[PBEsol] Ag2Au3Zn3 [Immm, #71]: bulk modulus = 137 GPa
[r2SCAN] BaHf2N3 [P63/mmc, #194]: bulk modulus = 182 GPa
[r2SCAN] rubidium dimolybdate [Ama2, #40]: bulk modulus = 28 GPa
[r2SCAN] P3Sc8SeTe4 [R-3m, #166]: bulk modulus = 81 GPa
[r2SCAN] Ba2Ni2Pd2Sb3 [I-4m2]: bulk modulus = 71 GPa
[MACE-MPA-0+D3(BJ) (machine-learned potential)] AsS2Sc3Se4 [Cm, #8]: bulk modulus = 46 GPa
[r2SCAN] NiPt3Rh4 [I4/mmm, #139]: bulk modulus = 254 GPa
[PBEsol] Au2S3Sc2Se [Cm, #8]: bulk modulus = 25 GPa
[r2SCAN] CTeZr2 [R3m, #160]: bulk modulus = 141 GPa
[r2SCAN] B12MgSi2 [Pnma, #62]: bulk modulus = 173 GPa
[r2SCAN] MoTi4V2 [R-3m, #166]: bulk modulus = 130 GPa
[PBEsol] Au2GaAlO4 [P-6m2]: bulk modulus = 183 GPa
[AM05] C2GeTi3 [P63/mmc, #194]: bulk modulus = 191 GPa; vs observed: bulk modulus = 179 GPa (anvil cell compression)
[r2SCAN+rVV10] Cl2InTl [P4/mmm, #123]: bulk modulus = 31 GPa
[r2SCAN+U] γ-lithium iron dioxide: bulk modulus = 140 GPa; vs observed: LiFeO2 (disordered rock salt, Fm-3m): bulk modulus = 152.8 GPa (300 K, synchrotron powder XRD)
[r2SCAN] PtAuIn4 [P4/mmm]: bulk modulus = 90 GPa